crystal & symmetry & case & theory & remark & result & measured \\
\hline
BaSe$_3$ & #113 & S on the Se site (SSe), Wyckoff 4e, fractional coordinates (0.19, 0.69, 0.48), defect formation energy minimized over allowed chemical potentials & r²SCAN+rVV10 with HSE06 band edges & - & formation energy with Fermi level in mid gap 0.07 eV & - \\
Zn$_2$SeCl$_2$ & #12 & - & rVV10 & doubtful: it relaxed to a cell whose proportions differ from the given one's by over 8% & volume 21.1 Å³ per atom & - \\
AgAuF$_3$ & #59 & - & DFT (r2SCAN) & - & formation energy -1.06 eV per atom & - \\
SrVO2(SeO3)F & Pbca & F on O's site, site 8c at 0.05 0.02 0.37 & r²SCAN with HSE06 band edges & - & emission width at 300 K (electron capture at charge +1) 0.67 eV & - \\
V$_2$Zn$_3$ & #2 & - & optB88-vdW & - & density of states within about 0.4 eV of the Fermi level 0.703 states/eV per atom; spin polarisation near the Fermi level -4.23 %; largest spin moment on one atom 0.239 μB & - \\
BaIrIn$_3$ & #221 & - & DFT (r2SCAN) & - & states at Fermi level with spin-orbit coupling 0.33 per eV per atom & - \\
Fe$_2$NiPt & #47 & - & hybrid DFT (HSE06) & - & computed band gap 0.00 eV & - \\
chalcostibite CuSbS2 & Pnma & at 8 GPa & DFT (r2SCAN) & without LO-TO splitting & highest zone-center phonon 392 cm⁻¹ & CuSbS2 (chalcostibite, Pnma): highest zone-centre phonon 335 cm⁻¹ (film, Raman) \\
Al$_{0.61}$Zr$_{0.3}$Si$_{0.09}$O$_{1.7}$ glass & - & - & DFT (r2SCAN) & a learned potential made the glass & static dielectric constant 11.732 & - \\
RbMnF4·H2O & C2/c & - & r²SCAN+U & - & quadrupole coupling size (O) 8.18 MHz; highest NQR line (O) 2.25 MHz & - \\
MoVSe$_4$ & #187 & - & rVV10 & without LO-TO splitting & highest zone-center phonon 327 cm⁻¹ & - \\
USnN & #129 & - & DFT (r2SCAN) & - & states at Fermi level with spin-orbit coupling 0.61 per eV per atom & - \\
Li$_2$IrSi$_3$ & #194 & - & PBEsol with spin–orbit coupling & - & resistivity at 300 K (a) 46 μΩ cm; resistivity at 300 K (c) 24 μΩ cm & - \\
Zn$_2$Ga$_2$O$_5$ & #160 & - & DFT (r2SCAN) & - & elastic constant (C11) 261 GPa; elastic constant (C12) 180 GPa; elastic constant (C13) 116 GPa; elastic constant (C33) 311 GPa; elastic constant (C44) 51.2 GPa; elastic constant (C14) 6.5 GPa & - \\
Sr$_2$P$_2$S$_6$ & #14 & n-type conduction & r²SCAN with spin–orbit coupling & - & Seebeck coefficient at 300 K (doping 1e+18 per cm³) -590 μV/K; Seebeck coefficient at 300 K (doping 1e+19 per cm³) -392 μV/K; Seebeck coefficient at 300 K (doping 1e+20 per cm³) -202 μV/K; Seebeck coefficient at 300 K (doping 1e+21 per cm³) -76 μV/K & - \\
Ag1 Br5 Mn1 & P1, triclinic & - & hybrid DFT (HSE06) & - & computed least direct gap 0.93 eV & - \\
ZrCu$_4$ & #87 & - & DFT (r2SCAN) & - & states at the Fermi level per eV per atom of its element (Zr 4d) 1.07; states at the Fermi level per eV per atom of its element (Cu 3d) 0.096 & - \\
HgZn$_3$Se$_4$ & #31 & antisite Zn on the Hg sublattice (ZnHg), at the defect's most favorable μ limit & r²SCAN+rVV10 with HSE06 band edges & - & formation energy with Fermi level in mid gap 0.01 eV & - \\
Mg$_2$Ge$_2$As$_3$P & #5 & - & DFT (r2SCAN) & - & electron Frohlich coupling 0.131; electron polaron binding 5.3 meV; electron polaron mass 0.14 m_e; hole Frohlich coupling 0.203; hole polaron binding 8.2 meV & - \\
Cr$_5$B$_3$(001) grown on SrBi$_2$Ta$_2$O$_9$(100) & - & - & r²SCAN+rVV10 & - & shortest distance across 1.92 Å; interface dipole 0.91 eV & - \\
SrOsO4 & Pbcm & - & DFT (r2SCAN) & - & volume 12.5 Å³ per atom & - \\
WNiRh$_2$ & #59 & - & DFT (r2SCAN) & - & computed band gap 0.00 eV & - \\
SrAg$_5$ & #191 & - & DFT (PBEsol) & - & volume 20.9 Å³ per atom & volume 21.47 Å³/atom (diffraction) \\
Ti$_2$Si & #140 & - & hybrid DFT (HSE06) & - & density of states within about 0.4 eV of the Fermi level 0.365 states/eV per atom & - \\
RbTl$_2$PuI$_6$ & #146 & - & r²SCAN+rVV10 shifted to the HSE06 gap & - & refractive index at long wavelengths 1.94; electronic permittivity 3.78; refractive index at 589 nm 2.01; birefringence at long wavelengths 0.021; birefringence at 589 nm 0.024; onset of direct absorption at 1 per μm 3.27 eV & - \\
Ti$_3$ReNi$_2$ & #123 & - & optB88-vdW & - & volume 14.1 Å³ per atom & - \\
Sc$_5$RuPd$_4$ & #123 & - & DFT (r2SCAN) & - & formation energy -0.88 eV per atom & - \\
AlF$_3$(10$\bar{1}$1) grown on ZnSnF$_6$(01$\bar{1}$2) & - & - & r²SCAN+rVV10 & - & work of separation 0.932 J/m²; shortest distance across 1.73 Å; interface dipole 1.47 eV & - \\
InGeSe & #166 & 300 K & r²SCAN+rVV10 & - & frequency below which heat is carried in 100 nm grains (50%) 58 cm-1; frequency below which heat is carried in 100 nm grains (90%) 115 cm-1 & - \\
InSn$_5$ & #65 & - & DFT (r2SCAN) & - & volume 27.1 Å³ per atom & - \\
Y$_4$C$_2$SeS & #187 & - & r²SCAN shifted to the HSE06 gap & - & refractive index at long wavelengths 3.29; electronic permittivity 10.8; refractive index at 589 nm 3.21; birefringence at long wavelengths 0.359; birefringence at 589 nm 0.430; onset of direct absorption at 1 per μm 0.99 eV & - \\
Ba$_4$TiTa$_3$O$_{12}$ & #123 & - & DFT (r2SCAN) & - & magnetic moment 0.00 μB per atom & - \\